Calculated properties

We ran DFT (r2SCAN) on Co2Be6B [P-62m] (remark: the magnetic order is undecided) and found that its maximum local magnetic moment is 1.12 Bohr magnetons, its magnetization is 0.00 T, its magnitude of the spin polarization at the Fermi level is 0.00 % and its lowest energy among non-FM spin configurations, referenced to FM is 0.0 meV per magnetic atom.
When Co3 Ni1 Sn2 [P2_1/m, monoclinic] is calculated with DFT (r2SCAN) (remark: the magnetic order is undecided), the maximum local magnetic moment is 1.95 Bohr magnetons, the magnetization is 0.46 T, the magnitude of the spin polarization at the Fermi level is 27 % and the lowest energy among non-FM spin configurations, referenced to FM is -2 meV per magnetic atom.
We ran DFT (r2SCAN) on Cr3Te4 [Pm-3m] and found that its maximum local magnetic moment is 3.64 Bohr magnetons, its magnetization is 0.66 T, its magnitude of the spin polarization at the Fermi level is 96 % and its lowest energy among non-FM spin configurations, referenced to FM is 81 meV per magnetic atom. In the lab, Cr3Te4 (monoclinic, C2/m) shows an ordered moment of 2.68 μB (single crystal, for Cr, 3 K, field-dependent magnetization M(H)) and a saturation moment per atom of 0.986 μB.
We ran DFT (r2SCAN) on Mn3 Nb3 Si2 Zn1 [Pnma, orthorhombic] (remark: the magnetic order is undecided) and found that its maximum local magnetic moment is 3.23 Bohr magnetons, its magnetization is 0.00 T, its magnitude of the spin polarization at the Fermi level is 0.00 % and its lowest energy among non-FM spin configurations, referenced to FM is -2 meV per magnetic atom.
We ran DFT (r2SCAN) on Ca1 F6 Pa1 [P321, trigonal] (remark: the magnetic order is undecided) and found that its maximum local magnetic moment is 0.79 Bohr magnetons, its magnetization is 0.11 T and its lowest energy among non-FM spin configurations, referenced to FM is 0.0 meV per magnetic atom.
We ran r²SCAN+rVV10 on Cu2NiWS6 [P21] and found that its maximum local magnetic moment is 1.14 Bohr magnetons, its magnetization is 0.00 T and its magnitude of the spin polarization at the Fermi level is 0.00 %.
We ran DFT (r2SCAN) on Cu1 Ir1 O3 [P-1, triclinic] and found that its maximum local magnetic moment is 0.57 Bohr magnetons, its magnetization is 0.01 T, its magnitude of the spin polarization at the Fermi level is 5 % and its lowest energy among non-FM spin configurations, referenced to FM is -53 meV per magnetic atom.
When knebelite (MnFeSiO4) is calculated with r²SCAN+U, the maximum local magnetic moment is 4.25 Bohr magnetons, the magnetization is 0.00 T and the lowest energy among non-FM spin configurations, referenced to FM is -22 meV per magnetic atom.
When Mn4 O7 [P-1, triclinic] is calculated with DFT (r2SCAN), the maximum local magnetic moment is 3.15 Bohr magnetons, the magnetization is 0.00 T and the lowest energy among non-FM spin configurations, referenced to FM is -55 meV per magnetic atom.
When Gd2 Mg2 O5 [Pnma, orthorhombic] is calculated with DFT (r2SCAN), the maximum local magnetic moment is 6.84 Bohr magnetons, the magnetization is 0.00 T and the lowest energy among non-FM spin configurations, referenced to FM is -2 meV per magnetic atom.
We ran r²SCAN+rVV10 on Ag2 F18 Pd7 [P2_1/c, monoclinic] and found that its maximum local magnetic moment is 1.35 Bohr magnetons and its magnetization is 0.00 T.
When Ba3 Gd2 O7 [I4/mmm, tetragonal] is calculated with DFT (r2SCAN) (remark: the magnetic order is undecided), the maximum local magnetic moment is 6.61 Bohr magnetons, the magnetization is 0.65 T, the magnitude of the spin polarization at the Fermi level is 100 % and the lowest energy among non-FM spin configurations, referenced to FM is 2 meV per magnetic atom.
We ran HSE06+D3 on Bi4 Cu1 Mg2 Ni1 Sm2 [P3m1, trigonal] (remark: 4f moments left out) and found that its maximum local magnetic moment is 0.96 Bohr magnetons, its magnetization is 0.00 T and its lowest energy among non-FM spin configurations, referenced to FM is -3 meV per magnetic atom.
We ran DFT (r2SCAN) on Co3Ni [P63/mmc] and found that its maximum local magnetic moment is 1.94 Bohr magnetons, its magnetization is 1.665 T, its magnitude of the spin polarization at the Fermi level is 48 % and its lowest energy among non-FM spin configurations, referenced to FM is 122 meV per magnetic atom.
When La1 Mo1 S3 [Pnma, orthorhombic] is calculated with r²SCAN+rVV10, the maximum local magnetic moment is 1.05 Bohr magnetons, the magnetization is 0.00 T and the lowest energy among non-FM spin configurations, referenced to FM is -132.4 meV per magnetic atom.
When Fe2 Li2 O3 [C2, monoclinic] is calculated with r²SCAN+U+rVV10, the maximum local magnetic moment is 3.39 Bohr magnetons, the magnetization is 0.00 T and the lowest energy among non-FM spin configurations, referenced to FM is -26 meV per magnetic atom.
When MnFe4SiB2 [I4/mcm] is calculated with DFT (r2SCAN), the maximum local magnetic moment is 2.59 Bohr magnetons, the magnetization is 1.63 T, the magnitude of the spin polarization at the Fermi level is 18 % and the lowest energy among non-FM spin configurations, referenced to FM is 53 meV per magnetic atom. As measured, MnFe4SiB2 (alloy, tetragonal Cr5B3 type, I4/mcm) has a saturation moment per atom of 1.065 μB (5 K, SQUID magnetometry).
We ran DFT (r2SCAN) on Pd3 V2 [I4/mmm, tetragonal] and found that its maximum local magnetic moment is 1.73 Bohr magnetons, its magnetization is 0.00 T, its magnitude of the spin polarization at the Fermi level is 0.00 % and its lowest energy among non-FM spin configurations, referenced to FM is -98 meV per magnetic atom.
We ran r²SCANh on monoclinic V2O3 and found that its maximum local magnetic moment is 1.45 Bohr magnetons and its magnetization is 0.00 T. Experimentally, it has an ordered moment of 1.25 μB (monoclinic, for V, antiferromagnetic phase).
When Co1 Ga2 Pt1 Te6 [P-3m1, trigonal] is calculated with r²SCAN+rVV10 (remark: the magnetic order is undecided), the maximum local magnetic moment is 0.72 Bohr magnetons, the magnetization is 0.02 T, the magnitude of the spin polarization at the Fermi level is 64 % and the lowest energy among non-FM spin configurations, referenced to FM is 0.0 meV per magnetic atom.
We ran DFT (r2SCAN) on Ti2GeH [P63/mmc] (remark: the magnetic order is undecided) and found that its maximum local magnetic moment is 0.26 Bohr magnetons, its magnetization is 0.21 T, its magnitude of the spin polarization at the Fermi level is 4 % and its lowest energy among non-FM spin configurations, referenced to FM is 2 meV per magnetic atom.
When Ag1 Co4 Cu5 La2 [Cmmm, orthorhombic] is calculated with DFT (r2SCAN) (remark: the magnetic order is undecided), the maximum local magnetic moment is 1.78 Bohr magnetons, the magnetization is 0.35 T, the magnitude of the spin polarization at the Fermi level is 31 % and the lowest energy among non-FM spin configurations, referenced to FM is 1 meV per magnetic atom.
We ran SCAN on KNaLa2V2O8 [P4mm] (remark: the magnetic order is undecided) and found that its maximum local magnetic moment is 0.67 Bohr magnetons and its magnetization is 0.00 T.
When Eu1 Pd3 Se4 [Pm-3n, cubic] is calculated with DFT (r2SCAN), the maximum local magnetic moment is 6.60 Bohr magnetons, the magnetization is 0.44 T, the magnitude of the spin polarization at the Fermi level is 45 % and the lowest energy among non-FM spin configurations, referenced to FM is 5 meV per magnetic atom.